Computed values

| Formula | Space group | Functional | Eg (r2SCAN+SOC) [eV] | lab value |
|---|---|---|---|---|
| tetragonal SnTiO3 | - | r2SCAN + SOC | 1.24 | SnTiO3 (R-3): band gap 1.82 eV (powder, diffuse reflectance) |
| InGeF5 | Immm | r2SCAN + SOC | 3.08 | - |
| C16H32N4O8S2 | P-1 | r2SCAN + SOC | 3.39 | - |
| InK2RbBr4 | P2/m | r2SCAN + SOC | 3.46 | - |
| C24H12B2N4S4 | P-1 | r2SCAN + SOC | 0.71 | - |
| C17H13NOS2 | P-1 | r2SCAN + SOC | 1.91 | - |
| La2GeMoO8 | I-4 | r2SCAN + SOC | 2.85 | - |